Formula	Symmetry	System	measured	Functional	Remark	Result
BaVMo2O8	No. 164	-	-	r2SCAN+U	-	bulk modulus K 62 GPa
BaNbO3(100)/Ga2Te5(121)	-	-	-	r2SCAN+rVV10	this method failed a lab check: work of separation	work of interfacial separation 1.20 J/m2
TmPd2Ge	No. 62	-	-	r²SCAN	-	imaginary part of the interband dielectric function at 3 eV 12; imaginary part of the interband dielectric function at 5 eV 7.3
WCo3	No. 187	-	-	rVV10	-	E_f 0.22 eV/atom
double perovskite Sr2CrSbO6	No. 12	up-up-down magnetic order	Sr2CrSbO6 (P-1): ordered moment 2.368 μB (for Cr, 2 K, neutron powder diffraction)	r²SCAN	-	max. atomic spin moment ms 2.802 μ_B; E − E(FM start) 1.377 meV per Cr atom
Ho5S7	No. 12	-	-	r²SCAN	-	resistivity–mean free path product along the worst axis 290 ×10⁻¹⁶ Ω m²
CdZn7Se8(100) surface	No. 216	terminated by a half-occupied layer of Zn, with 4 Se beneath, from the bulk band edges	-	HSE06	-	surface EA 3.70 eV
NiSi2/AlAs(001) stack	-	-	-	r²SCAN	-	interfacial energy per unit area (γ_int) 0.90 J/m2